Calculated properties

Crystal & Space group & Case & Method & Remark & Result & expt. \\
\hline
Ca2Zn2Sn & Immm & - & DFT-r2SCAN & - & optical reflectivity R at 450 nm 54 %; optical reflectivity R at 550 nm 62 %; optical reflectivity R at 633 nm 63 %; optical reflectivity R at 650 nm 63 % & - \\
La3CoAl3Sn2 & P31m & - & PBEsol+DMFT & - & largest screened d-shell local moment in the paramagnetic phase 0.283 μB; maximum short-time (τ = 0) d-shell moment 1.480 μB & - \\
W2FeB2 & Immm & - & DFT-r2SCAN & - & electronic density of states N(EF) with SO coupling 0.41 per eV per atom; cohesive energy per atom with spin-orbit coupling (SOC) 6.79 eV/atom & - \\
hcp Tl(0001) deposited on D88 Ti5Si3(0001), fit 3 & - & - & r2SCAN+rVV10 & - & work per unit area to separate the interface into two free surfaces 1.90 J m-2; shortest interatomic distance across the interface 2.86 angstrom; contact potential 0.645 eV & - \\
Ta4N5 & I4/m & temperature: 300 K & DFT-r2SCAN & metallic, and in good metals electrons carry most of the heat; the lattice part leaves out scattering by electrons, so may be too high & electronic part of the thermal conductivity at 300 K derived from the electrical resistivity via the W–F law 9.4 W/(m K); phonon thermal conductivity along the a axis 15 W/(m K); lattice thermal conductivity along the b axis 15 W/(m K); κL,c 23 W/(m K) & - \\
ZrNi5B2 & Immm & - & DFT-r2SCAN & - & intraband plasma frequency 4.02 eV; vF,rms 4.12 ×10⁵ m/s; product of resistivity and mean free path 13.2 ×10⁻¹⁶ Ω m²; ħω_p,min 2.98 eV; maximum Drude plasma frequency 4.80 eV; figure of merit ρλ along the optimal transport axis 9.49 ×10⁻¹⁶ Ω m² & - \\
CaRh3Ga2 & P6/mmm & - & DFT-r2SCAN & - & real part of the dielectric function at 633 nm -7.7; imaginary part of the dielectric function at 633 nm 13 & - \\
InAs0.6875Sb0.3125/GaSb heterojunction (substrate: InAs0.6875Sb0.3125(001)) & - & - & HSE06 with spin–orbit coupling & - & valence band offset (InAs0.6875Sb0.3125 relative to GaSb) -0.332 eV; theoretical band gap of GaSb 0.329 eV & - \\
Cs2MoBrCl5 & I4mm & - & r2SCAN+U+rVV10 & - & closest Mo–Cl contact distance 2.39 angstrom; closest Mo–Br contact distance 2.59 angstrom; closest Cs–Br contact distance 3.61 angstrom & - \\
Mg3IrCu2 & P-3m1 & (10-10) surface, 7.6 Å film & r2SCAN+SOC & - & γ_surf 1.42 J m-2 & - \\
BaMgAgBi2 & I-4m2 & - & r2SCAN+rVV10 & - & formation energy -0.57 eV/atom & - \\
Mg6ZrO8 & Fm-3m & chlorine dopant on an oxygen site, atomic position 24e: 0.24, 0, 0 & DFT-HSE06 & further charges may be stable; The perfect crystal gains by a distortion that a defect or a carrier set off in another calculation, so it is probably unstable at 0 K, and these numbers are for the undistorted form & (+1/0) donor level above the valence band 5.52 eV; (+1/0) donor level below the conduction band 0.70 eV & - \\
sulphur & P21/c & -3.6% (100) biaxial strain & PET-OMat-S+D3(BJ) (machine-learned potential) & - & volume per atom 22.4 Å³ per atom & unstrained S (P21/c): volume = 24.30 Å³/atom (diffraction) \\
CeCdAsN & P4/nmm & - & DFT-r2SCAN & - & volume per atom 19.6 Å³ per atom & - \\
Sc4AgCu & P4/mmm & Cd substituting for Cu, 1 in 4 & DFT-r2SCAN & doubtful & substitution energy E_sub -0.03 eV & - \\
Zr3Pt3ZnIn2 & Amm2 & - & DFT-r2SCAN & - & modulus of rigidity 64.8 GPa; elastic modulus (E) 170 GPa; Poisson's coefficient ν 0.31; mass density 11.3 g cm⁻³; bulk modulus 148 GPa; Ranganathan–Ostoja-Starzewski anisotropy index 0.30 & - \\
tetragonal barium tetrafluorostannate & - & element: F & an NMR calculation (GIPAW in r2SCAN-L, calibrated on measured shifts) & - & ⟨δ(¹⁹F)⟩ -46 ppm & - \\
Pd2AuZn3 & P4/mmm & - & DFT-r2SCAN & - & number of 4d electrons per palladium atom in filled states 9.6; occupied Pd 4d band centre relative to EF -3.37 eV; number of 5d electrons per gold atom in filled states 9.8; occupied Au 5d band centre relative to EF -5.15 eV; number of 3d electrons per zinc atom in filled states 10; occupied Zn 3d band centre relative to EF -7.64 eV & - \\
VIr3 & I4/mmm & - & DFT-HSE06 & - & electronic DOS in a window of about ±0.2 eV centered on the Fermi energy 0.480 states/eV per atom; mean magnitude of the group velocity on the Fermi surface 5.085 10⁵ m/s; GH 219.5 GPa; Hill-averaged Young's modulus 548.0 GPa; elastic stiffness c11 558.0 GPa; elastic stiffness c12 295.3 GPa & - \\
Rb2Ce2Te5 & Cmce & - & r2SCAN+rVV10 & - & closest Ce–Te contact distance 3.10 angstrom; closest Rb–Te contact distance 3.62 angstrom & - \\
pyrite-type iridium dioxide & - & - & DFT-r2SCAN & - & magnetic moment 0.21 Bohr magnetons per atom & - \\
HfSn2SiO8 & Immm & - & DFT-HSE06 & - & cell parameter a 6.134 angstrom; b-axis lattice constant 6.528 angstrom; lattice constant c 6.628 angstrom; mass density 7.158 g cm⁻³; mean nearest-neighbour distance 1.904 angstrom & - \\
Mg17PtAl11 & Cm & - & DFT-r2SCAN & - & D(EF) 0.34 per eV per atom & - \\
FeAlTeO6 & P-31c & (10-13) surface & r2SCAN+U & may be polar & γ_surf 1.33 J m-2 & - \\
In3GaAs3Sb & Pm & uniaxial strain ε = -1.5% along [001] & DFT-HSE06 & doubtful: the k-mesh, or the interpolation on it, may be too coarse & strain energy per atom 0.713 meV per atom; applied uniaxial stress (σ > 0 for tension) -0.904 GPa & - \\
CdZn4Te5 & I-4 & (1 0 0) surface plane, 4.9 Å thick film & DFT-PBEsol & - & CBM depth below vacuum 3.48 eV & - \\
AmS & Fm-3m & - & DFT-r2SCAN & - & D(EF) 0.33 per eV per atom & - \\
Sc8As3SeS4 & R-3m & iodine dopant on a sulfur site (site 1 of 2), sublattice concentration 1/8 & DFT-r2SCAN & - & electronic DOS in a window of about ±0.4 eV centered on the Fermi energy 0.464 states/eV per atom & - \\
Li2Y2PaSe6 & C2/m & - & r2SCAN+rVV10 & - & electric field gradient Vzz at Li 0.017 ×10²¹ V/m²; (Vxx − Vyy)/Vzz at the Li site 0.04; absolute value of the nuclear quadrupole coupling constant of lithium 0.016 MHz; highest NQR transition frequency for Li 0.008 MHz; electric field gradient Vzz at Y 1.95 ×10²¹ V/m²; (Vxx − Vyy)/Vzz at the Y site 0.28 & - \\
GdPu2H8 & Immm & - & DFT-r2SCAN & - & average Bader charge of Gd 1.82 e; average Bader charge of Pu 1.59 e; average Bader charge of H -0.62 e & - \\
germanium-I & - & defect pair of substitutional gallium and substitutional aluminum & DFT-r2SCAN & - & lowest energy found at a separation of 4.01 Å relative to the nearest-neighbor pair (charge state -2) -0.39 eV; lowest energy found at a separation of 4.71 Å relative to the nearest-neighbor pair (charge state -2) -0.44 eV; lowest energy found at a separation of 5.68 Å relative to the nearest-neighbor pair (charge state -2) -0.47 eV & - \\
pyrite-type SiN2 & - & - & r2SCAN, Reuss's bound at 300 K & - & bulk modulus in the Reuss approximation at T = 300 K from the r2SCAN meta-GGA 339.1 GPa & bulk modulus = 354 GPa \\